Simulation summary

We ran rev-vdW-DF2 on tetraiodosilane (SiI4) (I-42m, no. 121) and found that its V/N is 43 Å³ per atom. When SiI4 (Pa-3) is measured, the volume is 42.98 Å³/atom (diffraction).

When Mo3Rh2Pt (P-6m2, no. 187) (on the lattice of Mo3Rh2Ni) is calculated with DFT (PBEsol), the lowest zone-centre optic mode frequency (negative when imaginary) is 76.93 1/cm.

When CrMo3 (Fm-3m, no. 225) (at 5 GPa) is calculated with DFT (PBEsol), the V/N is 14 Å³ per atom.

We ran HSE06 with spin–orbit coupling on hole transport in strontium magnesium pyrophosphate (SrMgP2O7) (P2_1/c, no. 14) (remark: The holes are so heavy that they may hop rather than move in bands, which the calculation assumes) and found that its S (900 K, doping 1e+18 cm⁻³) is 835 μV/K, its S (900 K, doping 1e+19 cm⁻³) is 637 μV/K, its S (900 K, doping 1e+20 cm⁻³) is 438 μV/K and its S (900 K, doping 1e+21 cm⁻³) is 239 μV/K.

When a nearest-neighbor Si(Zr)–Nb(Zr) pair in monoclinic zirconium oxide (P2_1/c, no. 14) is calculated with r2SCAN meta-GGA (remark: some electrons of Nb_Zr–Si_Zr(-2) may be the host's own), the E_bind (Nb(Zr)′ + Si(Zr)′ ⇌ (Nb(Zr)-Si(Zr))′′, energy released on pairing) is 0.01 eV.

We ran r2SCAN meta-GGA on the (111) surface of MnAl6 (Cmcm) (ending in Al over Al and Al) and found that its specific surface energy is 1.2 J/m².

When the MgO(100)/AlGaAs2(100) [zincblende (110)] interface is calculated with r2SCAN+rVV10 with HSE06 band edges, the valence band offset E_v(MgO) − E_v(AlGaAs2) is -3.15 eV and the conduction band offset E_c(MgO) − E_c(AlGaAs2) is 1.79 eV.

We ran r2SCAN meta-GGA on Nb6AlTe (Pm-3) and found that its vibrational free energy at 50 K is 31 meV per atom, its vibrational free energy at 100 K is 28 meV per atom, its vibrational free energy at 200 K is 11 meV per atom, its vibrational free energy at 298 K is -18 meV per atom, its vibrational free energy at 600 K is -148 meV per atom and its vibrational free energy at 1000 K is -380 meV per atom.

When Lu2InF7 (Cmmm, no. 65) is calculated with HSE06+BSE (remark: doubtful), the E_B of the lowest-lying direct exciton is 0.995 eV.

When V3WCr4 (P4/mmm) is calculated with r2SCAN meta-GGA, the 3d orbital population per V atom (occupied states) is 3.9, the mean energy of the filled vanadium 3d states measured from the Fermi level is -1.56 eV, the 5d orbital population per W atom (occupied states) is 4.9, the mean energy of the filled tungsten 5d states measured from the Fermi level is -2.81 eV, the 3d orbital population per Cr atom (occupied states) is 5.2 and the mean energy of the filled chromium 3d states measured from the Fermi level is -1.68 eV.

We ran r2SCAN+rVV10 on LiGdHg10Se4S8 (010) (P1, no. 1) and found that its specific surface energy is 0.3 J/m².

When a 2D form of ordered GaSe0.5S0.5 (R3m, no. 160) (4 layers) is calculated with r2SCAN+D3(BJ) (remark: doubtful), the surface ionization potential (IP) is 5.2 eV.

We ran DFT (PBEsol) on Mg2Cd2BeTe5 (R3m, no. 160) (remark: doubtful) and found that its average κ_L at 300 K is 3.334 W/m-K, its lattice thermal conductivity in the c direction at 300 K is 2.421 W/m-K and its isotopically pure lattice thermal conductivity κ_pure at 300 K, averaged over x, y and z is 3.398 W/m-K.

When ZnScAlS4 (Imma, no. 74) is calculated with r2SCAN meta-GGA, the per-axis rms displacement of Zn atoms from equilibrium at 0 K is 0.047 Å, the per-axis rms displacement of Sc atoms from equilibrium at 0 K is 0.047 Å, the per-axis rms displacement of Al atoms from equilibrium at 0 K is 0.054 Å and the per-axis rms displacement of S atoms from equilibrium at 0 K is 0.049 Å.

When CaMo6Te6 (P-6) is calculated with r2SCAN+rVV10, the volume-normalised absorption cross-section of a small spherical particle in water over 400–700 nm is 6.9 μm²/μm³ and the volume-normalised absorption cross-section of a small spherical particle in water over 700–1350 nm is 1.9 μm²/μm³.

We ran r2SCAN+rVV10 on SnP2O6F2 (P-3, no. 147) and found that its c_V(298 K) is 0.564 J g⁻¹ K⁻¹.

We ran r2SCAN+rVV10 on TiAl(101) on LiGaO2(010) (β-NaFeO2 structure) and found that its equilibrium interface separation d_eq is 1.99 Å.

When the 155Gd Mössbauer effect in GdCuW2O8 (P-1, no. 2) is calculated with r2SCAN meta-GGA, the gadolinium isomer shift δ_IS (rel. to source in SmPd3 matrix) is 0.60 mm/s, the nuclear quadrupole coupling constant of gadolinium is -3.33 mm/s, the electric field gradient V_zz at Gd is -7.55 ×10²¹ V/m² and the η of the EFG at Gd is 0.56.

When Ga2Te2Se (Imm2, no. 44) is calculated with r2SCAN+rVV10, the bulk-to-shear modulus ratio is 1.56, the longitudinal sound velocity v_L is 3.26 km s⁻¹, the shear sound velocity is 1.92 km s⁻¹, the average sound velocity is 2.13 km s⁻¹, the Debye temperature is 205 K and the minimum phonon thermal conductivity is 0.42 W/m-K.

When hole transport in MgHg2Cd2Se5 (I-4m2, no. 119) is calculated with HSE06 with spin–orbit coupling, the S (300 K, doping 1e+18 cm⁻³) is 483 μV/K, the S (300 K, doping 1e+19 cm⁻³) is 294 μV/K, the S (300 K, doping 1e+20 cm⁻³) is 142 μV/K and the S (300 K, doping 1e+21 cm⁻³) is 37 μV/K.

We ran r2SCAN+rVV10 on Ra2AcAg5S6 (C2/m, no. 12) and found that its mean Bader charge on silver atoms is 0.32 e, its mean Bader charge on radium atoms is 1.52 e, its mean Bader charge on actinium atoms is 2.02 e and its mean Bader charge on sulfur atoms is -1.11 e.

When V(Cu) in Cu2MgSiSe3S (Cm, no. 8) is calculated with HSE06 hybrid DFT, the transition level ε(0/-) measured from the VBM is 0.14 eV and the transition level ε(0/-) measured down from the CBM is 2.08 eV.

When FeCuC5N6O (I4mm, no. 107) (-0.8% biaxial strain in the (110) plane) is calculated with PBEsol+DMFT, the maximum long-time d-shell magnetic moment in the paramagnetic phase is 0.733 μB and the maximum instantaneous local moment of a d shell is 1.528 μB.

When TlInP2Se6 (P-1, no. 2) is calculated with HSE06 hybrid DFT, the computed VBM–CBM gap is 2.2 eV.

When TiCoC (P-62m, no. 189) is calculated with r2SCAN meta-GGA, the magnetic moment per atom is 0.0 μ_B/atom.

We ran r2SCAN meta-GGA on NdBi2O4Cl (P4/mmm, no. 123) (at 300 K) and found that its median group velocity of heat-carrying phonons along the direction of highest thermal conductivity is 1.9 km s⁻¹ and its median lifetime of phonons carrying heat along the best-conducting direction is 11 ps.

We ran r2SCAN+rVV10 with HSE06 band edges on the orthorhombic SrZrO3(001)/MnF2(100) interface and found that its valence band offset E_v(SrZrO3) − E_v(MnF2) is -0.98 eV and its conduction band offset E_c(SrZrO3) − E_c(MnF2) is -0.49 eV.

When Ta2Ni3 (P4/nmm, no. 129) is calculated with r2SCAN meta-GGA, the DOS at E_F with SOC is 0.43 per eV per atom and the spin-orbit-corrected cohesive energy E_coh is 6.04 eV/atom.

When cubic La(111)/ThSiO4(100) is calculated with r2SCAN+rVV10, the smallest cross-interface atomic separation is 2.68 Å and the interfacial dipole is 0.59 eV.

When Zr2TiN4 (Pnma, no. 62) is calculated with HSE06 hybrid DFT, the magnetic moment per atom is 0.0 μ_B/atom.

When Ti3RhN (Cmcm) is calculated with r2SCAN meta-GGA, the Ti 3d projected DOS at the Fermi level (states/eV per Ti atom) is 0.52, the Rh 4d projected DOS at the Fermi level (states/eV per Rh atom) is 0.20 and the N 2p projected DOS at the Fermi level (states/eV per N atom) is 0.030.

We ran r2SCAN+U on a learned potential's paths on vacancy-mediated F self-diffusion in rubidium hexafluoronickelate(IV) (Rb2NiF6) (Fm-3m, no. 225) (ion charge: -1, path: the easiest) and found that its E_m is 1.60 eV.